Calculations on ThSe2 in Pnma with HSE06 hybrid DFT yield an electronic contribution to the dielectric constant of 9.34, a refractive index of 3.06, a birefringence Δn of 0.008, a normal-incidence reflectance below the band gap of 0.257 and an electronic contribution to the polarizability of 13.4 Å³ per formula unit.

With r2SCAN+rVV10, we obtain for F-43m CdSe(110) on Fd-3m Si(110), fit 2 a work of separation of 1.36 J/m^2, a minimum interfacial distance of 2.33 Å and an interfacial dipole of -0.638 eV.

Calculations on BaY2PdO5 in P4/mbm (at 600 K) with r2SCAN meta-GGA yield a lattice thermal conductivity κL of 1.9 W/(m·K), a lattice contribution to thermal conductivity in the isotopically pure limit of 1.9 W/(m·K), a polycrystalline lattice thermal conductivity (100 nm grain size) of 1.8 W/(m·K), a lattice thermal diffusivity αL of 0.67 mm²/s, a CV per unit volume of 2.83 MJ/(m³ K) and a mode-heat-capacity-weighted average anharmonic linewidth as a percentage of frequency of 7.2.

With r2SCAN meta-GGA, we obtain for Tm2Cu2In in P4/mbm an interband contribution to ε2 at 0.5 eV of 53, an interband contribution to ε2 at 0.75 eV of 30, an interband contribution to ε2 at 1 eV of 32, an interband contribution to ε2 at 1.25 eV of 29, an interband contribution to ε2 at 1.5 eV of 20 and an interband contribution to ε2 at 2 eV of 15.

With DFT (PBEsol), we obtain for Ca2LaS3 in P-3m1 (remark: without LO-TO splitting) a highest phonon wavenumber at q = 0 (without LO–TO splitting) of 300 1/cm.

With r2SCAN+rVV10, we obtain for NiGa2Te4 in P1 (at 600 K) a lattice thermal conductivity κL of 1.3 W/(m·K), a lattice contribution to thermal conductivity in the isotopically pure limit of 1.3 W/(m·K), a polycrystalline lattice thermal conductivity (100 nm grain size) of 1.0 W/(m·K), a lattice thermal diffusivity αL of 0.88 mm²/s, a CV per unit volume of 1.43 MJ/(m³ K) and a mode-heat-capacity-weighted average anharmonic linewidth as a percentage of frequency of 3.1.

Calculations on Pb2MgSe3 in Immm (+3% biaxial strain in the (001) plane) with DFT (PBEsol) (remark: doubtful) yield an electron effective mass m* of 0.20 m_0.

Calculations on YIrGa in Pnma with r2SCAN meta-GGA yield a computed bandgap of 0.0 eV.

With r2SCAN meta-GGA, we obtain for BeS in P63mc (temperature: 300 K) a median mean free path of heat-carrying phonons of 160 nm, a median group velocity vg of the heat carriers of 4.7 km/s and a τ_median of heat-conducting phonons of 31 ps.

Calculations on ZrSn2S3Se3 in P3m1 with r2SCAN+D3(BJ) yield a heat of formation of -0.9 eV atom⁻¹.

Calculations on LiMn2O4 in C2/m with r2SCAN+U yield an occupation n_3d per Mn atom of 4.8, a centroid of the occupied Mn 3d PDOS (E_VBM = 0) of -4.58 eV, an occupation n_2p per O atom of 5.0 and a centroid of the occupied O 2p PDOS (E_VBM = 0) of -4.02 eV.

Calculations on ZnMoO4 in I-4 (spin-unpolarized) with r2SCAN meta-GGA yield a V/N of 24 Å³ per atom. As measured, ZnMoO4 (P-1) has a volume of 14.27 Å³/atom (diffraction).

With r2SCAN shifted to the HSE06 gap, we obtain for LaY2N3 in C2/m a static index of refraction (electronic only) of 2.98, an electronic contribution to the dielectric constant of 8.89, an index of refraction n for 589 nm light of 2.82, a static electronic birefringence of 0.021, an optical anisotropy Δn (589 nm) of 0.033 and a direct absorption onset at α = 1 μm⁻¹ of 1.19 eV.

With r2SCAN meta-GGA, we obtain for Bi6GaNb3O18 in P1 a shortest Nb–O bond length of 1.82 Å, a shortest Ga–O bond length of 1.88 Å and a shortest Bi–O bond length of 2.14 Å.

With r2SCAN meta-GGA, we obtain for Mg6In5Sn in Cmmm an unscreened free-electron (Drude) plasma energy of 8.45 eV, a minimum principal-axis bare plasma energy ħω_p,min of 8.00 eV, a lowest plasmon frequency of 11.76 eV, a −ε′/ε″ (633 nm) of 0.76, a solar energy absorption of an opaque layer of 17 % and a visible light transmittance of a 10 nm film of 13 %.

Calculations on Sn3Bi4 in P-43m with r2SCAN+rVV10 yield an electron effective mass m* of 0.08 m_0.

Calculations on Cs2CdO2 in C2/m with r2SCAN+rVV10 yield an energy separation ΔE to the next valence band of 0.00 eV.

With r2SCAN+rVV10, we obtain for the (10-11) surface plane of NiAs-type MgTe in P63/mmc an E_surf of 0.6 J/m^2.

With r2SCAN meta-GGA, we obtain for Mg2Pd2In3 in C2/m (remark: metallic, and in good metals electrons carry most of the heat) a K/μ of 2.52, a P-wave velocity VP of 4.09 km/s, a transverse elastic wave velocity vt of 2.08 km/s, an average sound velocity of 2.33 km/s, a Debye temp. of 255 K and a minimum lattice thermal conductivity of 0.62 W/(m·K).

Calculations on the S_{N}–S_{N} complex in zinc-blende BN with HSE06 hybrid DFT (remark: shallow levels aren't counted) yield a highest stable charge state of 2 e and a lowest charge at which the defect is stable of 0 e.

With r2SCAN meta-GGA, we obtain for La2CoPt3Si4 in P-4m2 a density of states at the Fermi level of 0.42 per eV per atom.

Calculations on LaPt2Al3 in C2/m with r2SCAN meta-GGA yield a lightness (L*) of 77, a redness (a*) of 5, a yellowness (b*) of 8 and a metric chroma C*ab of 10.

With HSE06 hybrid DFT, we obtain for Li5MnN4 in Pmmn a computed smallest direct gap of 1.97 eV and a computed Eg^SOC of 1.97 eV.

Calculations on holes in KBrF4 in I4/mcm with r2SCAN + SOC (remark: The holes are so heavy that they may hop rather than move in bands, which the calculation assumes) yield a (PF/τ)_max (300 K) of 1.6 ×10¹⁰ W/(m K² s), a (PF/τ)_max (600 K) of 0.88 ×10¹⁰ W/(m K² s) and a (PF/τ)_max (900 K) of 0.59 ×10¹⁰ W/(m K² s).